Computed values

* Ba2ClF3 in Pn-3m: PET-OMAD-S (machine-learned potential) (remark: doubtful: the cell and its end members may not have kept one structure) mixing enthalpy with respect to Fm-3m BaF2 and Fm-3m BaCl2 172.7 meV/atom
* W2S3Se in No. 10, 2D slab, 1L: PET-MAD-S 1.6+D3(BJ) (machine-learned potential) cleavage energy 0.46 J/m^2
* Cd2IBr3 in No. 31: HSE06+D3 calculated energy gap 2.72 eV
* AgIn2VS4 in Fddd, no spin: r²SCAN+rVV10 formation energy -0.56 eV per atom
* PtO2 in P63mc: r²SCAN+D4 sliding barrier ΔE_slide 2.70 meV/Å^2
* Li4H3I in No. 221: GGA-PBEsol CBM effective mass 0.61 mₑ
* Li4CuBeGe2 in No. 187: PBEsol with the coupling to phonons electronic heat capacity coefficient γel 3.82 mJ/(mol K²)
* CsTi2O3F3 in F-43m: HSE static relative permittivity 17.1
* KLaCo4P4 in No. 123: GGA-PBEsol average volume per atom 16.2 A^3/atom
* KAgCa2Cl6 in No. 63: r²SCAN+rVV10 crystal density 2.75 g/cm^3, crystal binding energy relative to isolated atoms 3.90 eV per atom
* Cd2ScSbO6 in R-3: HSE calculated energy gap 3.68 eV
* Na2ZnTiO4 in No. 13: DD-r²SCANH with spin-orbit coupling excess of the smallest direct bandgap over the fundamental bandgap at the DD-r2SCANH level 0.04 eV
* TaBr5 in No. 12: rev-vdW-DF2 crystal density 5.18 g/cm^3, decomposition energy (negative if stable) -163 meV/atom [measured: TaBr5 (phase not stated): density = 4.99 g/cm³ (298 K)]
* wurtzite BeO: GGA-PBEsol (remark: without LO-TO splitting) ω_max(Γ) 871 cm^-1 [measured: highest zone-centre phonon = 1097 cm⁻¹ (bromellite, Raman)]
* (100)-oriented PtS6Cl2 surface in No. 14: r²SCAN+rVV10 semilocal ionisation potential IP = E_vac − EV 6.59 eV, surface semi-local DFT electron affinity (EA) 4.68 eV
* CdTe: BLYP formation energy -0.48 eV per atom [measured: formation enthalpy = -24.33 kcal/mol (ZnS type, 298 K)]
* Na2HgO2 in I4/mmm, -1.5% biaxial strain in the (001) plane: HSE06@PBE calculated lowest direct band-gap energy E_dir 3.159 eV
* Th3P4 in No. 220: r²SCAN crystal density 8.35 g/cm^3, decomposition energy (negative if stable) -97 meV/atom, crystal binding energy relative to isolated atoms 6.11 eV per atom [measured: density = 8.59 g/cm³ (X-ray)]
* Janus SnSSe, (0001) biaxial strain, ε∥ = +3%, ε⊥ = 0: r²SCAN+D3(BJ) calculated energy gap 1.15 eV [measured: SnSSe (alloy, P-3m1): band gap = 1.59 eV (nanostructure, diffuse reflectance)]
* tetragonal CsO2: PBE+D3 second-order elastic constant C13 4.06 GPa, second-order elastic constant C33 40.48 GPa, second-order elastic constant C44 2.30 GPa, Poisson's ratio (Voigt–Reuss–Hill average) 0.330
* ScTaN2 in No. 166: r²SCAN crystal density 9.74 g/cm^3, decomposition energy (negative if stable) 149 meV/atom, crystal binding energy relative to isolated atoms 7.11 eV per atom, N(EF) 0.31 per eV per atom
* RaIn2Po4 in P4/nbm: r²SCAN formation energy -0.77 eV per atom
* LiAlO2 in P3121: r²SCAN formation energy -2.85 eV per atom [measured: LiAlO2 (phase not stated): formation enthalpy = -1188.7 kJ/mol (298 K)]
* Sc2ZrSi2 in No. 127: r²SCAN net magnetization 0.00 μB per atom
* Na2SnTeO6 in P21/c, (001) surface: band alignment in G0W0 (on r²SCAN's bands) E_vac − E_VBM at the G0W0 level 7.62 eV, surface one-shot GW electron affinity at the most stable facet 3.83 eV
* Sc2PdPb in Fm-3m: GGA-PBE formation energy -0.58 eV per atom
* RbPtIrF6 in No. 47: r²SCAN crystal density 6.44 g/cm^3, decomposition energy (negative if stable) 318 meV/atom, crystal binding energy relative to isolated atoms 3.68 eV per atom
* Lu2CoAl8 in No. 123: GGA-PBE (remark: doubtful: it includes the strain energy of another functional's geometry) formation energy -0.43 eV per atom
* RbCu2F7 in No. 13: r²SCAN crystal density 4.35 g/cm^3, decomposition energy (negative if stable) 3 meV/atom, crystal binding energy relative to isolated atoms 3.45 eV per atom
* Hf2S in No. 194: r²SCAN resistivity ρ at 300 K 44.0 uOhm cm
* Ga5GeP3S in No. 20: r²SCAN, of the electrons alone, at long wavelengths index of refraction 3.166, birefringence 0.043
* LiMn2N2 in No. 7: r²SCAN crystal density 4.70 g/cm^3, decomposition energy (negative if stable) 82 meV/atom, crystal binding energy relative to isolated atoms 4.06 eV per atom